First-principles data

According to rVV10, Ga₂SeS (space group R3m, #160) (+1% uniaxial strain along [1-100]) has a calculated energy gap of 0.47 eV.
According to r2SCAN, Nb₂CuZn₅ (space group P4/mmm, #123) has a calculated energy gap of 0.00 eV.
At the AM05 level, V₈Pt (space group I4/mmm, #139) shows a calculated energy gap of 0.00 eV.
According to HSE06, Li₂AgUSe₄ (space group P2/m, #10) has a calculated energy gap of 0.00 eV.
According to HSE06, magnesium tungsten oxide (MgWO₄) (space group C2/c, #15) has a calculated energy gap of 5.16 eV. As measured, MgWO4 (wolframite, P2/c) has a band gap of 4.06 eV (direct, optical absorption).
At the HSE06 level, monoclinic Li2SnO3 (space group C2/c) shows a calculated energy gap of 5.10 eV.
According to HSE06, beta-ferrous molybdate has a calculated energy gap of 2.28 eV.
At the r2SCAN-L level, NbWMo₂Si₂Ge₆ (space group Imm2, #44) shows a calculated energy gap of 0.00 eV.
At the HSEsol level, orthorhombic PdSe2 (space group Pbca) shows a calculated energy gap of 1.00 eV. When it is measured, the band gap is 0.5 eV (layered pentagonal, optical transmission and reflection).
At the HSE06 level, Lu₆IrBr₁₀ (space group P1̄, #2) shows a calculated energy gap of 0.48 eV.
At the HSE06 level, K₄V(CN)₆ (space group P2₁/c, #14) shows a calculated energy gap of 2.93 eV.
According to r2SCAN+U, NaTl2Ni2F7 (space group I4/mmm) has a calculated energy gap of 4.07 eV.